First-principles data

A sheet of graphite (C) [P63/mmc] (3 layers) was studied in DFT (LDA), where its cleaving energy equals 0.18 J m-2.
orthorhombic Rb2Se3 [Cmc2_1] was studied in DFT-HSE06, where its calculated smallest direct band-gap energy E_g,dir equals 1.67 eV.
Within DFT-PBEsol, tetragonal Mg5Hg4Sb [P4/mmm] (wavelength: 633, thickness: 10) is found to have a chroma C* of 13, a solar absorptivity of a planar surface of 14 %, a visible light transmittance of a film 10 nm thick of 32 %, a width of the photon-energy range with indefinite permittivity of 0.00 eV and an absolute reflectance anisotropy between polarizations at 633 nm of 13 points.
Within DFT-PBEsol, cubic NaSbF6 (sodium hexafluoroantimonate) [Fm-3m] (remark: doubtful) is found to have a directional harmonic mean hole mass ⟨1/m_h*⟩⁻¹ of 5.303 m_e.
Within DFT-PBE, rhombohedral Hf3(BO3)4 [R-3] is found to have a ρ_calc of 5.21 g cm⁻³, an energy relative to competing phases of 111 meV atom⁻¹ and a cohesive energy E_c of 7.08 eV atom⁻¹.
Within r2SCAN+rVV10, tetragonal Fr2NbOF5 [I4mm] is found to have a ρ_calc of 5.48 g cm⁻³ and an energy relative to competing phases of -32 meV atom⁻¹.
Within r2SCAN+rVV10, orthorhombic TlCaI3 [Pnma] is found to have a ρ_calc of 5.36 g cm⁻³ and a cohesive energy E_c of 3.19 eV atom⁻¹.
trigonal ThSiI [P-3m1] was studied in r2SCAN+rVV10, where its area-normalized exfoliation energy equals 15.0 meV/Å².
Within DFT-r2SCAN, orthorhombic Zr3As2Se [Immm] is found to have a ρ_calc of 6.75 g cm⁻³, an energy relative to competing phases of 139 meV atom⁻¹, a cohesive energy E_c of 5.49 eV atom⁻¹ and a Fermi-level density of states of 0.53 per eV per atom.
B1 strontium selenide (+3% biaxial strain in the (001) plane) was studied in DFT-PBEsol (remark: without LO-TO splitting), where its ω_max(Γ) equals 149 cm^-1. Measurements on unstrained SrSe (Fm-3m) find a zone-centre TO phonon of 141 cm⁻¹.
Within rev-vdW-DF2, SnGeOF2 [C2/m] is found to have a net spin moment of 0.00 μB per atom.
Within WC, rhombohedral KO3Br [R3m] (+2.4% biaxial strain in the (0001) plane) is found to have a directional harmonic mean hole mass ⟨1/m_h*⟩⁻¹ of 3.488 m_e.
Within rev-vdW-DF2, orthorhombic ordered Sn0.5Ge0.5Te [Pmn2_1] is found to have a formation energy of -0.16 eV atom⁻¹.
WC-type CrC [P-6m2] (no spin) was studied in DFT-PBE, where its ρ_calc equals 6.42 g cm⁻³, its cohesive energy E_c equals 6.02 eV atom⁻¹ and its Fermi-level density of states equals 0.33 per eV per atom.
LiInSe2 [P-4m2] was studied in DFT-r2SCAN, where its ρ_calc equals 4.44 g cm⁻³, its energy relative to competing phases equals 5 meV atom⁻¹ and its cohesive energy E_c equals 3.30 eV atom⁻¹. Measurements on LiInSe2 (orthorhombic, Pna21) find a density of 4.47 g/cm³.
Within DFT-r2SCAN, LiInTiO4 [Imma] is found to have a cell volume per atom of 11.8 Å^3/atom.
Zn-doped GaAs (10^17 cm⁻³) grown at 800 °C with an anion share of 0 was studied in r2SCAN (remark: in holes, at the solubility limit), where its log10 of the doping limit in cm⁻³ equals 19.81.
orthorhombic LiInSe [Pnma] was studied in HSE06+D3, where its calculated bandgap equals 0.67 eV.
cubic Sc4Mo3Ge [Im-3m] was studied in a learned potential, harmonic, on a structure that the potential relaxed and DFT didn't, where its MLIP-predicted lowest ω_opt(Γ) (< 0 if imaginary) equals -56 cm^-1, its highest Γ-point phonon frequency without LO-TO splitting (machine-learning potential) equals 269 cm^-1, its lowest phonon frequency at cell-doubling wavevectors from a machine-learning potential (negative if imaginary) equals -56 cm^-1, its most negative phonon frequency (MLIP, 0 if no imaginary modes) equals -57 cm^-1 and its phonon ω_max (MLIP) equals 269 cm^-1.
hexagonal Sc2IrAl3 [P6_3/mmc] was studied in DFT-r2SCAN, where its ρ_calc equals 5.90 g cm⁻³, its cohesive energy E_c equals 5.19 eV atom⁻¹ and its Fermi-level density of states equals 0.39 per eV per atom.
Within PET-OMat-S (machine-learned potential), zinc-blende aluminum arsenide (-0.8% biaxial strain in the (110) plane) is found to have a cell volume per atom of 23.3 Å^3/atom. Experimentally, unstrained AlAs (F-43m) has a volume of 22.67 Å³/atom (diffraction).
Within DD-RSH-CAM with spin-orbit coupling, rhombohedral In2Se2S [R-3m] is found to have a calculated bandgap of 0.99 eV.
Within HSE06@PBE, trigonal CdZn2S3 [P3m1] (on the lattice of MgZn2S3) is found to have a calculated bandgap of 2.69 eV.
rock-salt cadmium oxide (+2.4% uniaxial strain along [111]) was studied in DFT-r2SCAN (remark: doubtful: the gap is so narrow that the bands may be crossed or inverted), where its calculated bandgap equals 0.06 eV. In experiments on unstrained CdO (Fm-3m), the optical gap is 2.1 eV (mostly optical data, may exceed electronic gap).